Simulation summary

According to r2SCAN, Ti4NiSi [P4/mcc] has a volume dependence of the magnetic moment, ∂ln m/∂ln V of 4.50. According to r2SCAN+rVV10, NaMg2AlTe4 [Pmn21] has a Na-site V_zz of -0.27 ×10²¹ V/m², a (V_xx − V_yy)/V_zz at the Na site of 0.88, an unsigned quadrupole coupling constant (QCC) of Na of 0.673 MHz, a highest pure quadrupole resonance frequency of sodium of 0.377 MHz, a Mg-site V_zz of 0.34 ×10²¹ V/m² and a (V_xx − V_yy)/V_zz at the Mg site of 0.45. At the r2SCAN level, the (20-1) face of La3Ag2In4 [C2/m] (terminated by a half-occupied layer of La, with Ag beneath) shows an electron work function of 2.91 eV. At the r2SCAN+rVV10 level, As2Te3 [C2] shows a theoretical density of 5.59 g/cm^3, a formation energy ΔE_cp relative to the most competing phases of 43 meV atom⁻¹ and an energy of cohesion of 2.69 eV atom⁻¹. When As2Te3 (C2/m) is measured, the cohesive energy is 2.64 eV per atom (heats of formation). When As2Te3 (monoclinic, C2/m) is measured, the density is 6.25 g/cm³. At the HSE06 level, a vacancy on the O sublattice (V_{O}) in double perovskite La2MgGeO6 shows a (+2/0) CTL above the VBM of 3.35 eV and a (+2/0) CTL below the CBM of 2.64 eV. According to r2SCAN, Sc6Se5S [C2/m] has an enthalpy of formation of -1.88 eV atom⁻¹. According to HSE06+SOC, holes in Cd2Sn2SbP3 [C2] has a peak thermoelectric power factor per relaxation time at 300 K of 8.4 ×10¹⁰ W/(m K² s), a peak thermoelectric power factor per relaxation time at 600 K of 30 ×10¹⁰ W/(m K² s) and a peak thermoelectric power factor per relaxation time at 900 K of 54 ×10¹⁰ W/(m K² s). According to r2SCAN+rVV10 shifted to the HSE06 gap, C4H10Cl2GaN [P21/c] has a refractive index at 589 nm at 49° to the c axis of 1.62, a n_b(589 nm) of 1.65 and a principal refractive index at 589 nm (23° from a) of 1.66. At the HSE06 level, Na2Pa2ZrSe6 [C2/m] shows a calculated VBM–CBM gap of 0.00 eV. According to r2SCAN, cubic perovskite BaRuO3 [Pm-3m] has a saturation magnetization of 0.39 T and a Fermi-level spin polarization of -59 %. When BaRuO3 (Pm-3m) is measured, the saturation moment per atom is 0.16 μB (3C cubic perovskite). At the PBEsol level, Zr4BTe4 [C2/m] shows an incompressibility of 65 GPa. According to r2SCAN with HSE06 band edges, In on S's site in MgIn2S4 [Fd-3m] has a zero-phonon line energy E_ZPL for capture of a hole by the defect with charge +1 of 1.95 eV, a structural relaxation energy after a defect of charge +1 captures a hole of 0.42 eV, an average vibrational quantum for hole capture by a center of charge +1 of 22 meV, a classical hole capture barrier from the configuration coordinate diagram (initial charge +1) of 1.37 eV, an E_em (radiative h⁺ capture, initial charge +1) of 1.53 eV and a FWHM at 300 K of the luminescence from hole capture by a centre of charge +1 of 0.36 eV. According to r2SCAN, Ni8CuAu3 [P-6m2] (at 3 GPa) has a DOS near E_F (about ±0.4 eV) of 1.161 states/eV per atom, a spin polarisation near the Fermi level of -68.55 % and a largest on-site spin moment of 0.692 Bohr magnetons. According to vdW-DF-C09, Te on the Se site (Te_{Se}) (site 1 of 3) in Hg2Zn6S5Se3 [R3m] (1 out of 9) has a calculated energy gap between occupied and unoccupied states of 0.034 eV. According to r2SCAN, Pt2CoAl3 [P4/mmm] (at the lattice parameters of Rh2CoAl3) has a calculated VBM–CBM gap of 0.00 eV. According to r2SCAN, SrMnPtO6 [P312] (at 600 K) has a median mean free path of heat carriers of 9.6 nm, a median group velocity v_g of the heat carriers of 2.4 km s⁻¹ and a κ-weighted median phonon relaxation time of 4.2 ps.